At the r²SCAN+U+rVV10 level, NaMo<sub>6</sub>Cl<sub>13</sub> (No. 2) shows a hole band mass in a direction inclined at 5° to [100] of 8.3 mₑ, a hole effective mass m<sub>h</sub>* at 18° to the [111] axis of 28 mₑ and a hole effective mass m<sub>h</sub>* at 18° to the [01−1] axis of 41 mₑ.
According to HSE06, the Ti<sub>Hf</sub>-V<sub>Si</sub> complex in HfSiO<sub>4</sub> (No. 141) (remark: Ti_Hf–v_Si(-4) may not be converged; the host may rearrange around Ti_Hf–v_Si(-5); Ti_Hf–v_Si(-5) may not be converged; Ti_Hf–v_Si can rearrange into a lower defect) has a (−4/−5) CTL above the VBM of 5.87 eV and a (−4/−5) CTL below the CBM of 1.37 eV.
According to r2SCAN, the (001) surface of ZnO2 (Pa-3) (7.3 Å film) has a computed bandgap energy of 2.37 eV. Experimentally, ZnO2 (Pa-3) has a band gap of 4.6 eV (nanostructure, optical absorption).
According to PBEsol, BaGa<sub>2</sub>PbO<sub>6</sub> (No. 148) has a lowest optical-branch frequency at the BZ center (negative for an imaginary mode) of 70.34 cm⁻¹, an average high-frequency dielectric constant of 3.906, an orientationally averaged refractive index in the long-wavelength limit of 1.976 and a n<sub>e</sub> − n<sub>o</sub> of -0.216.